Computed values

CaSnS$_{2}$ (I4$_{1}$/amd, No. 141) | vdW-DF-cx | net magnetic moment μ: 0.00 Bohr magnetons per atom
CaAgBr$_{3}$ (R$\bar{3}$c, No. 167) | r2SCAN+rVV10 | ΔE$_{f}$: -1.51 eV atom⁻¹
GdSbTe (P4/nmm, No. 129) | r2SCAN | ρ$_{calc}$: 7.82 g/cm3 | signed distance to the hull of all other phases (positive above): -64 meV/atom | energy of cohesion: 4.23 eV atom⁻¹ | electronic DOS g(E$_{F}$): 0.17 per eV per atom
Pa$_{2}$C$_{2}$S (P$\bar{3}$m1, No. 164) | r2SCAN | ΔE$_{f}$: -1.05 eV atom⁻¹
RbLu$_{2}$ScO$_{5}$ (R3m, No. 160) | r2SCAN+rVV10 | atomic volume: 13.9 A^3/atom
hexagonal La(OH)$_{3}$ | r2SCAN | net magnetic moment μ: 0.00 Bohr magnetons per atom
Sc$_{3}$RuOs$_{2}$P$_{3}$ (Amm2, No. 38), (102) slab | RPBE | RPBE activation energy for N$_{2}$ dissociation from the gas phase: 0.86 eV | RPBE activation energy for N$_{2}$* dissociation: 1.15 eV | transition-state energy E$_{TS}$ for dissociative adsorption of N$_{2}$ with the RPBE functional: 0.86 eV | RPBE molecular adsorption energy of N$_{2}$: -0.29 eV | DFT-RPBE energy of side-by-side N$_{2}$ dissociation products: 0.28 eV
chalcopyrite TlCuSe$_{2}$ | r2SCAN | ΔE$_{f}$: -0.30 eV atom⁻¹ [measured: formation enthalpy -97.91 kJ/mol (298 K, EMF with Cu4RbCl3I2 solid electrolyte)]
LiYZrO$_{4}$ (Pmc2$_{1}$, No. 26) | HSE06 | calculated minimum direct band gap: 5.71 eV
half-Heusler ScAuSn (F$\bar{4}$3m, No. 216) | LDA (VWN) | calculated band gap E$_{g}$: 0.17 eV
Zr$_{2}$Pt$_{3}$Al (R$\bar{3}$m, No. 166) | r2SCAN | ρ$_{calc}$: 12.87 g/cm3 | energy of cohesion: 6.40 eV atom⁻¹ | electronic DOS g(E$_{F}$): 0.44 per eV per atom
CaTm$_{2}$HfS$_{6}$ (R3, No. 146) | r2SCAN | surface energy weighted by Wulff facet area fractions: 0.62 J/m2 | area fraction of the dominant facet family in the Wulff shape: 62 % | particle flatness (Wulff model): 1.36 | crystal elongation from the Wulff construction: 1 | sphericity of the Wulff shape: 0.87 | E$_{f}$ of a 5 nm nanoparticle: -2.066 eV atom⁻¹
AgBiSnS3 (Pmn21) | r2SCAN | ρ$_{calc}$: 5.35 g/cm3
Li$_{6}$NBr$_{2}$F (Fm$\bar{3}$m, No. 225) | r2SCAN+D4 | calculated band gap E$_{g}$: 2.63 eV
CoNiAs2 (P-3m1), (10-10) surface | RPBE | H adsorption energy (RPBE): 0.05 eV
MgPtIn (F-43m) | r2SCAN | net magnetic moment μ: 0.00 Bohr magnetons per atom
HfNi$_{2}$Si$_{2}$ (I4/mmm, No. 139) | r2SCAN | ΔE$_{f}$: -0.77 eV atom⁻¹
B3 LiCl | r2SCAN | calculated band gap E$_{g}$: 6.71 eV [measured: LiCl (Fm-3m): band gap 9.4 eV]
BaEu$_{2}$SiO$_{5}$ (I4/mcm, No. 140) | r2SCAN | calculated minimum direct band gap: 0.54 eV
Li$_{4}$Sr$_{3}$Ge$_{2}$Sb$_{2}$ (Immm, No. 71) | PBE | atomic volume: 24.8 A^3/atom
CoO(OH) (Pna2$_{1}$, No. 33) | r2SCAN+rVV10 | ΔE$_{f}$: -1.28 eV atom⁻¹
3C-SiC, +1.6% uniaxial deformation along [110] | GFN1-xTB (tight binding) | electron effective mass m*: 0.44 m_e [measured: unstrained SiC (zincblende, F-43m): electron mass 0.31 m_e]
ferroelectric NaNO$_{2}$ | HSE06@PBE | calculated smallest direct gap: 4.538 eV [measured: optical gap 3.14 eV (293.15 K, optical absorption edge)]
Bi2O3 (R-3c) | r2SCAN+rVV10 | ρ$_{calc}$: 9.77 g/cm3 | signed distance to the hull of all other phases (positive above): 38 meV/atom | energy of cohesion: 4.00 eV atom⁻¹ [measured: Bi2O3 (P21/c): cohesive energy 3.5977 eV per atom (298 K, standard enthalpy of atomisation); Bi2O3 (α (bismite), P21/c): density 9.371 g/cm³ (X-ray)]